Within r²SCAN, the Hf-Ni-Sn compound Hf3Ni12Sn (P4/mmm) is found to have a Hf–Ni nearest-neighbor distance of 2.60 Å, a NN Ni–Ni separation of 2.60 Å and a Ni–Sn nearest-neighbor distance of 2.61 Å.
Negative charge carriers (e⁻) in wurtzite InP was studied in PBEsol on HSE06 bands + SOC, where its total DOS mass md* at T = 300 K equals 0.094 m_0, its effective density of states N_eff at 300 K equals 0.073 ×10¹⁹ per cm³, its model-predicted Seebeck coefficient α at a doping level of 1e18 cm⁻³ and T = 300 K equals -160 μV K⁻¹, its highest model-predicted power factor (PF) at 300 K equals 15 μW/(cm K²), its ε∞ equals 9.30 and its low-frequency dielectric constant ε(0) equals 12.0.
Within MACE-MPA-0 (machine-learned potential), Ge substituting for C in Ni3ZnC (Pm-3m) (1 in 8) is found to have a substitution energy of 1.5 eV.
AgCu(SO4)2 (C2/m) was studied in HSE06, where its theoretical Eg (direct) equals 0.29 eV.
Within r2SCAN+rVV10 with HSE06 band edges, the SiO2(001) [P41212]/chalcopyrite MgGeP2(100) heterointerface is found to have an Ev(SiO2) - Ev(MgGeP2) of -3.14 eV and an Ec(SiO2) - Ec(MgGeP2) of 2.33 eV.
Holes in Rh2TeO6 (P42/mnm) was studied in HSE06 + SOC, where its thermoelectric power (TEP) at 600 K with doping of 1e+18 per cubic centimetre equals 792 μV K⁻¹, its thermoelectric power (TEP) at 600 K with doping of 1e+19 per cubic centimetre equals 594 μV K⁻¹, its thermoelectric power (TEP) at 600 K with doping of 1e+20 per cubic centimetre equals 396 μV K⁻¹ and its thermoelectric power (TEP) at 600 K with doping of 1e+21 per cubic centimetre equals 199 μV K⁻¹.
Within r2SCAN+rVV10 shifted to the HSE06 gap, Sr2Ca3Bi4 (P21/c) is found to have a n(589 nm) nearly ⊥ bc of 4.15, a refractive index at 589 nm at 7° to the c axis of 4.51 and a RI at 589 nm (along b) of 4.58.
Within HSE06, cubic Na3Bi is found to have a theoretical electronic band gap of 0.2 eV. Measurements on Na3Bi (monolayer (single triple layer), (001) oriented, P63/mmc) find a band gap of 0.44 eV (monolayer, film, 5 K, scanning tunnelling spectroscopy).
Within r2SCAN+rVV10, MgCu2-type ScNi2(100) on wurtz-stannite AgCd2GaS4(100) is found to have a smallest cross-interface atomic separation of 2.22 Å and an interface dipole barrier of -1.19 eV.
Within r2SCAN with HSE06 band edges, FeGe in contact with InP(001) (remark: this method failed a lab check: a barrier's change between two contacts on one III–V crystal; this method failed a lab check: a barrier's change between two nitrides or other such compounds on Si or Ge) is found to have an electron barrier height of 0.384 eV and a hole barrier height of 0.952 eV.
Within r2SCAN+rVV10, orthorhombic CaTiO3(010) on scheelite-type SrZnF4(001) is found to have a W_sep of 1.55 J/m2, a smallest cross-interface atomic separation of 1.96 Å and an interface dipole barrier of -1.29 eV.
The (100) face of sodium aluminum selenide (NaAlSe2) (I4/mcm) (film 15.1 angstroms in thickness) was studied in HSE06, where its conduction band minimum below the vacuum level equals 3.5 eV.
The (001) surface of SiSe2 (P21/c) was studied in r²SCAN, where its surface energy per unit area equals 0.0 J/m2.
C12H30N8O6Pt (P-1) was studied in r2SCAN+rVV10, where its me* at 19° from [111] equals 1.1 m_0, its me* at 14° from [11−1] equals 2.6 m_0 and its me* at 13° from [1−10] equals 12 m_0.
Within HSE06, LiC5H3O4N2·H2O (P1) is found to have a theoretical electronic band gap of 4.1 eV.
Fr4AtBr3 (Cmmm) was studied in r2SCAN+rVV10, where its valence-band separation Ev1 − Ev2 equals 0.05 eV.